Simulation summary

1. TmTl6 [Fm-3m]: PBEsol, at 300 K with vibrations finite-temperature volume V at 300 K (DFT-PBEsol, vibrations included) 28.94 A^3/atom
2. La6LuGa [Fm-3m]: PBEsol, at 300 K with vibrations finite-temperature volume V at 300 K (DFT-PBEsol, vibrations included) 30.64 A^3/atom
3. Nb5B3C [Cmcm, no. 63]: PBEsol, at 300 K with vibrations finite-temperature volume V at 300 K (DFT-PBEsol, vibrations included) 12.15 A^3/atom
4. PaAs2 [P4/nmm, no. 129]: PBEsol, at 300 K with vibrations finite-temperature volume V at 300 K (DFT-PBEsol, vibrations included) 21.24 A^3/atom [experiment: volume = 21.33 Å³/atom (diffraction)]
5. NiSi2P3 [Imm2]: PBEsol, at 300 K with vibrations finite-temperature volume V at 300 K (DFT-PBEsol, vibrations included) 17.10 A^3/atom
6. LaIrSi3 [I4mm, no. 107]: PBEsol, at 300 K with vibrations finite-temperature volume V at 300 K (DFT-PBEsol, vibrations included) 17.93 A^3/atom [experiment: volume = 17.99 Å³/atom (diffraction)]
7. Hf2Zr3Ir3H [P63/mcm, no. 193]: PBEsol, at 300 K with vibrations finite-temperature volume V at 300 K (DFT-PBEsol, vibrations included) 16.92 A^3/atom
8. rock-salt ScSb [Fm-3m]: PBEsol, at 300 K with vibrations finite-temperature volume V at 300 K (DFT-PBEsol, vibrations included) 24.70 A^3/atom [experiment: volume = 25.14 Å³/atom (diffraction)]
9. base-centered orthorhombic (BCO) TiNi: PBEsol, at 300 K with vibrations finite-temperature volume V at 300 K (DFT-PBEsol, vibrations included) 13.42 A^3/atom [experiment: TiNi (P21/m): volume = 13.70 Å³/atom (diffraction)]
10. Zr3IrTe3 [P63/m]: PBEsol, at 300 K with vibrations finite-temperature volume V at 300 K (DFT-PBEsol, vibrations included) 28.66 A^3/atom
11. TbNi2As2 [P4/nmm]: PBEsol, at 300 K with vibrations finite-temperature volume V at 300 K (DFT-PBEsol, vibrations included) 15.75 A^3/atom
12. La2Hg2Cd12Zn3 [C2/m, no. 12]: PBEsol, at 300 K with vibrations finite-temperature volume V at 300 K (DFT-PBEsol, vibrations included) 21.35 A^3/atom
13. Mo3P5 [P-6m2, no. 187]: PBEsol, at 300 K with vibrations finite-temperature volume V at 300 K (DFT-PBEsol, vibrations included) 15.58 A^3/atom
14. LiYbGa4 [P-6m2, no. 187]: PBEsol, at 300 K with vibrations finite-temperature volume V at 300 K (DFT-PBEsol, vibrations included) 18.17 A^3/atom
15. δ′-LiAl3: PBEsol, at 300 K with vibrations finite-temperature volume V at 300 K (DFT-PBEsol, vibrations included) 16.35 A^3/atom
16. BaMg2Au4 [I4/mmm, no. 139]: PBEsol, at 300 K with vibrations finite-temperature volume V at 300 K (DFT-PBEsol, vibrations included) 21.35 A^3/atom
17. Ho2BeO3(CO3) [R32, no. 155]: PBEsol, at 300 K with vibrations finite-temperature volume V at 300 K (DFT-PBEsol, vibrations included) 12.15 A^3/atom
18. Ti2TaN3 [Immm, no. 71]: PBEsol, at 300 K with vibrations finite-temperature volume V at 300 K (DFT-PBEsol, vibrations included) 9.82 A^3/atom
19. B1 ThAs: PBEsol, at 300 K with vibrations finite-temperature volume V at 300 K (DFT-PBEsol, vibrations included) 26.43 A^3/atom [experiment: volume = 26.62 Å³/atom (diffraction)]
20. SmPaN2 [R-3m]: PBEsol, at 300 K with vibrations finite-temperature volume V at 300 K (DFT-PBEsol, vibrations included) 15.31 A^3/atom
21. Er2Si2O7 [C2/m]: PBEsol, at 300 K with vibrations finite-temperature volume V at 300 K (DFT-PBEsol, vibrations included) 12.75 A^3/atom [experiment: Er2Si2O7 (P21/c): volume = 12.69 Å³/atom (diffraction)]
22. PmAlSi [I41md, no. 109]: PBEsol, at 300 K with vibrations finite-temperature volume V at 300 K (DFT-PBEsol, vibrations included) 21.01 A^3/atom
23. RbPaO3 [Pm-3m]: PBEsol, at 300 K with vibrations finite-temperature volume V at 300 K (DFT-PBEsol, vibrations included) 16.67 A^3/atom